Simulation summary

formula  symmetry  case  functional  atomic volume [Å3/atom]  experiment
TaSCl  P31m, trigonal  -  r2SCAN+rVV10  20.4  -
Ti2NbRu3  P4/mmm, tetragonal  -  PET-OMAD-S (machine-learned potential)  14.5  -
Ag3Pd  Pm-3m  -  LDA  15.6  -
FrFeF3  C2, monoclinic  -  r2SCAN+U  17.9  -
ordered Si0.5Sn0.5  P63mc, hexagonal  biaxial ε∥ = +2.25%, (0001) plane  LDA  26.8  -
LiLa2SbO6  P21/c  -  PBE  13.3  volume = 12.81 Å³/atom (diffraction)
Na2TlBO3  P21/m, monoclinic  -  r²SCAN  13.5  -
Lu2FeGa6  Fm-3m, cubic  -  PBE  17.8  -
ordered Cs0.8K0.2F  I4/m, tetragonal  -  r²SCAN  25.5  -
TaTi2B6  R-3m  -  PBE  8.8  -
K3Li2Th3P4  R-3m, rhombohedral  -  r2SCAN+rVV10  31.3  -
TiSiC2  R3m  -  PBEsol  11.6  -